DFT results

1. RuMn$_{2}$Ba$_{3}$O$_{9}$ (space group R3m, #160): r2SCAN+U shifted to the HSE06 gap n(0) 2.34, electronic dielectric constant 5.50, n at 589 nm 2.56, optical anisotropy Δn in the long-wavelength limit 0.205, optical anisotropy Δn (589 nm) 0.370, threshold energy for direct absorption of 1 per micrometer 2.18 eV
2. MoP (space group P3m1, #156), Pb substitutional on Mo, 1 in 18: r²SCAN unit cell dimension a 3.278 Å, lattice parameter c 3.205 Å, average bond length at the dopant site (6 nearest neighbors) 2.660 Å, per-atom volume change ΔV/V$_{0}$ 3.457 %
3. BiPb$_{6}$Ca$_{3}$Sb$_{2}$ (space group C2/m, #12): PET-OMat-S (machine-learned potential) enthalpy of formation -0.35 eV per atom
4. AgTlSiSe4 (space group I-4): PET-MAD-S 1.6 (machine-learned potential) enthalpy of formation -0.38 eV per atom
5. CoCO$_{3}$ (space group Cmcm, #63): r2SCAN+U Néel transition temperature 47 K, T$_{MFA}$ 63 K, Weiss constant θ -28 K, magnon band width 14 meV, maximum spin-wave velocity 4.4 km s⁻¹, velocity of the slowest spin waves 2.6 km s⁻¹; vs observed: CoCO3 (R-3c): Néel temperature 18 K, Curie-Weiss temperature -52 K
6. IrTe$_{6}$Br$_{3}$ (space group R$\bar{3}$c, #167), -0.75% uniaxial strain along [0001]: HSE06@PBE calculated minimum direct band gap 1.783 eV
7. In2HfI2Br4 (space group C2/m): r2SCAN+rVV10 density of states effective mass for electrons 2.6 m0, conduction-band effective DOS at 300 K 1e+20 cm⁻³, energy separation to the next conduction band 0.00 eV, effective hole mass 1.1 m0, DOS effective mass m*$_{DOS}$ (holes) 1.9 m0, valence-band effective DOS at 300 K 6.3e+19 cm⁻³
8. La8Sb3Te4S (space group R-3m): r2SCAN+rVV10 energy width ΔE of the hyperbolic window 0.00 eV, mean imaginary part of the interband dielectric function from 800 to 2500 nm 5.8
9. Mg$_{8}$YLi (space group P3m1, #156): r²SCAN density 2.03 g/cm3, energy relative to competing phases 92 meV/atom, cohesion energy 1.90 eV per atom, total DOS at the Fermi energy 0.42 per eV per atom
10. K$_{2}$MgMo$_{2}$O$_{8}$·2H$_{2}$O (space group P$\bar{1}$, #2), at 300 K: r²SCAN 50% quantile of the κ$_{L}$-weighted phonon frequency distribution for a 100 nm grain size 52 cm^-1, 90% quantile of the κ$_{L}$-weighted phonon frequency distribution for a 100 nm grain size 152 cm^-1
11. C15 Cr$_{2}$Nb (space group Fd$\bar{3}$m, #227): PBE0 unit cell dimension a 6.870 Å; vs observed: a = 6.99 Å
12. PdRbH$_{2}$F$_{8}$ (space group P$\bar{1}$, #2): r²SCAN shortest H–F bond length 0.96 Å, shortest Pd–F bond length 1.86 Å, shortest Rb–F bond length 2.86 Å
13. A15 GaV$_{3}$: PBEsol+DMFT largest lasting magnetic moment of any d shell in the paramagnetic regime 0.457 Bohr magnetons, maximum short-time (τ = 0) d-shell moment 1.937 Bohr magnetons, quasiparticle mass renormalization 1.422
14. WFeB$_{4}$ (space group Immm, #71): PET-OMat-S (machine-learned potential) enthalpy of formation -0.10 eV per atom
15. AlP(001) with a Pd$_{3}$P overlayer: r2SCAN with HSE06 band edges (remark: this method failed its lab check) n-SBH 0.74 eV, p-SBH 1.52 eV
16. C$_{7}$H$_{6}$FN$_{3}$O$_{4}$S$_{2}$ (space group P1, #1), +1.2% biaxial strain in the (001) plane: B1WC calculated minimum direct band gap 4.757 eV
17. Ga$_{2}$Sr$_{3}$P$_{4}$ (space group C2/c, #15), bands: hse06, direction: fastest, kelvin: 600, field: 100, length: 50, height: 1.0: ensemble Monte Carlo (on r2SCAN's valleys corrected by HSE06, with an input set by hand) (remark: with an input chosen by hand, with couplings borrowed from higher states) μ$_{e}$ along the field (Monte Carlo, 600 K) 56 cm²/(V s)
18. monoclinic CsSc(HPO4)2 (space group P21/c): r²SCAN shortest H–O bond length 0.97 Å, shortest P–O bond length 1.51 Å, shortest Sc–O bond length 2.06 Å, shortest Cs–O bond length 3.08 Å
19. Al$_{5}$GaZn (space group P4/mmm, #123): r²SCAN C$_{abs}$/V of a small sphere in water (400–700 nm) 4.4 μm²/μm³, C$_{abs}$/V of a small sphere in water (700–1350 nm) 1.4 μm²/μm³
20. amorphous Si$_{0.37}$Al$_{0.35}$La$_{0.28}$O$_{1.69}$: r2SCAN+rVV10 (remark: a learned potential made the glass) density 3.94 g/cm3
21. Bi4V2O11 (space group P-1), interstitial V: HSE06 (+5/+1) level relative to the valence band maximum 2.02 eV, (+5/+1) level's depth below the conduction band minimum 1.28 eV
22. thenardite (Na$_{2}$SO$_{4}$) (space group Fddd, #70): r²SCAN enthalpy of formation -1.97 eV per atom; vs observed: formation enthalpy -1384.5 kJ/mol (298 K)
23. MoTiGe$_{2}$ (space group Pbam, #55), no spin: r²SCAN density 7.49 g/cm3, cohesion energy 4.86 eV per atom, total DOS at the Fermi energy 0.472 per eV per atom
24. W$_{2}$Sr$_{3}$O$_{9}$ (space group C2/c, #15), Li interstitial: r²SCAN relaxation volume Ω$_{rel}$ of an interstitial lithium atom 9.3 Å3, change in total magnetic moment of the cell on adding one Li atom 0.82 Bohr magnetons